Calculated properties

Crystal, Symmetry, Case, expt., Theory, Remark, Result
Ca5Ag4Zn, P4/mmm, "(101) surface, 14.3 Å film", -, PET-OMat-S (machine-learned potential), -, surface energy σ 0.66 J/m²
PtSb(10-10)/WS2(0001) stack, -, -, -, r²SCAN+rVV10, this method failed a lab check: work of separation, ideal work of separation 0.33 J/m²
Hf2Ir5GaB2, P4/mbm, -, -, r2SCAN, -, 5d-projected electron count per Hf site in the occupied bands 2.9; band center ε_5d − E_F of occupied Hf states -4.25 eV; 5d-projected electron count per Ir site in the occupied bands 7.9; band center ε_5d − E_F of occupied Ir states -4.11 eV; 4s-projected electron count per Ga site in the occupied bands 1.1; band center ε_4s − E_F of occupied Ga states -8.37 eV
KBePO4, "Pna2_1, #33", conduction electrons, -, r²SCAN with spin–orbit coupling, -, thermoelectric power at 300 K and a carrier density of 1e+18 cm⁻³ -418 uV/K; thermoelectric power at 300 K and a carrier density of 1e+19 cm⁻³ -227 uV/K; thermoelectric power at 300 K and a carrier density of 1e+20 cm⁻³ -74 uV/K
Y2ZnO4, "Fd-3m, #227", (1 0 0) face, -, r2SCAN, -, valence band maximum below the vacuum level 5.11 eV
InGaN2, Pmc21, at 600 K, -, r2SCAN, -, frequency ω at which the normalized cumulative κ_L reaches 50% 83 cm⁻¹; frequency ω at which the normalized cumulative κ_L reaches 90% 194 cm⁻¹
C3H4Cl2CuN2S, "P2_1/c, #14", -, -, r²SCAN+rVV10, -, 11 component of the elastic stiffness tensor in Voigt notation 17.4 GPa; 12 component of the elastic stiffness tensor in Voigt notation 16.9 GPa; 13 component of the elastic stiffness tensor in Voigt notation 18.8 GPa; 22 component of the elastic stiffness tensor in Voigt notation 30.6 GPa; 23 component of the elastic stiffness tensor in Voigt notation 21.5 GPa; 33 component of the elastic stiffness tensor in Voigt notation 52.0 GPa
CaMgTl2, "Fm-3m, #225", -, -, HSE06, -, theoretical VBM–CBM gap 0.00 eV
Nb2WHfO8, Cmmm, on the lattice of Nb2WTiO8, -, PBEsol+DMFT, -, largest long-lived d-shell local moment in the paramagnetic state 0.219 Bohr magnetons; max. d-shell μ_inst 1.448 Bohr magnetons; quasiparticle mass enhancement 1.113
AsSe, "P2_1/c, #14", pressure: 4 GPa, AsSe (P21/c) at ambient pressure: volume 26.63 Å³/atom (diffraction), rev-vdW-DF2, -, volume per atom 22.5 Å^3/atom
FePt6Zn, P4/mmm, -, -, PBEsol, doubtful, E_MAE (easy axis > 0) 0.025 meV/atom; magnetocrystalline anisotropy energy density (positive for an easy axis) 0.280 MJ/m³
Bi2IrO5, "Pm, #6", -, -, r²SCAN+rVV10, -, volume per atom 13.6 Å^3/atom